| compound | symmetry | method | spin magnetic moment of Ce [Bohr magnetons] | measured |
|---|---|---|---|---|
| CeB$_{4}$ | P4/mbm, no. 127 | AM05 | 0.00 | - |
| CeIn$_{3}$ | Pm$\bar{3}$m, no. 221 | PBE | 0.80 | ordered moment 0.5 μB (cubic AuCu3 type, for Ce, neutron diffraction) |